Calculated properties

lanthanum chromite in No. 62
functional: r²SCAN+U
main component V_zz of the EFG tensor at La: -10.5 ×10²¹ V/m²
η of the EFG at La: 0.32
magnitude of C_Q(La): 52.2 MHz
highest ν_NQR(La): 11.1 MHz
main component V_zz of the EFG tensor at Cr: -0.191 ×10²¹ V/m²
η of the EFG at Cr: 0.22

indium tin gallium oxide glass (Sn/(In+Sn+Ga) = 0.24, Ga/(In+Sn+Ga) = 0.21)
functional: r²SCAN
remark: a learned potential made the glass
ε(0): 14.138

Ba5SnBi2 in No. 62
functional: r²SCAN+rVV10
shear modulus G: 14.0 GPa
E: 34.7 GPa
Poisson's ratio: 0.24
mass per unit volume: 5.79 g/cm³
B: 21.5 GPa
universal anisotropy factor A_U: 0.50

Fe3Al5O12 in No. 12
functional: r²SCAN+U
Pugh ratio (K/G): 2.40
longitudinal sound velocity: 8.56 km s⁻¹
shear wave velocity: 4.43 km s⁻¹
mean sound velocity v_m: 4.96 km s⁻¹
θ_D: 688 K
minimum phonon thermal conductivity: 2.1 W/(m·K)

AuOsBr6 in No. 12
functional: r²SCAN+rVV10
net magnetization: 0.0 μB per atom

DyCu4Ag in No. 216
functional: r²SCAN
formation energy from the elements: -0.2 eV per atom

SrGa4O7 in No. 15, electron carriers
functional: HSE06 + SOC
thermoelectric power (TEP) at 900 K with doping of 1e+18 per cubic centimetre: -511 uV/K
thermoelectric power (TEP) at 900 K with doping of 1e+19 per cubic centimetre: -315 uV/K
thermoelectric power (TEP) at 900 K with doping of 1e+20 per cubic centimetre: -138 uV/K

Ba3H5Br in No. 63
functional: r²SCAN shifted to the HSE06 gap
static refractive index n(0): 1.93
ε_∞: 3.74
n(589 nm): 2.00
Δn (long-wavelength limit): 0.002
birefringence Δn at 589 nm: 0.007
Abbe's number: 19

AgAu4Ge in No. 38
functional: r²SCAN
Au–Ge nearest-neighbor distance: 2.87 Å
shortest Ag–Ag bond length: 2.89 Å
shortest Au–Au bond length: 2.89 Å

SiAs4Se8 in No. 216, hole carriers
functional: HSE06 + SOC
thermoelectric power (TEP) at 600 K with doping of 1e+18 per cubic centimetre: 666 uV/K
thermoelectric power (TEP) at 600 K with doping of 1e+19 per cubic centimetre: 468 uV/K
thermoelectric power (TEP) at 600 K with doping of 1e+20 per cubic centimetre: 275 uV/K
thermoelectric power (TEP) at 600 K with doping of 1e+21 per cubic centimetre: 100 uV/K

BaSrMgAs2 in No. 36, (021) facet
functional: r²SCAN+rVV10
remark: may be polar
specific surface energy: 0.9 J/m2

CuSi2P3 in No. 9, As_Si, at (0.48, 0.08, 0.5), Wyckoff 4a
functional: r²SCAN with HSE06 band edges
zero-phonon line energy E_ZPL for capture of a hole by the defect with charge 0: 0.81 eV
relaxation energy for hole capture in charge state 0: 0.16 eV
mean energy of the phonons coupled to hole capture by a centre of charge 0: 38 meV
Huang–Rhys factor S (lower bound, hole capture, q = 0): 4.1
classical barrier ΔE_b for non-radiative hole capture in the 0 charge state: 0.68 eV
luminescence band maximum for radiative capture of a hole by the defect with charge 0: 0.65 eV

FeSn2V3(PO4)6 in No. 1
functional: r²SCAN+U
atomic volume: 13 Å^3/atom

lanthanum oxyfluoride in No. 129
functional: r²SCAN+rVV10
atomic volume: 16 Å^3/atom
measured: LaOF (R-3m): volume 15.96 Å³/atom (diffraction)

CuHg2InSe4 in No. 8, (001) facet, Cu termination above Se and, on the other side, Hg termination above Se
functional: r²SCAN+rVV10
γ_avg: 0.39 J/m2
average isotropic surface stress (positive = tensile): -0.1 N/m

V3Ni4Pt4 in Immm
functional: r²SCAN
formation energy from the elements: -0.4 eV per atom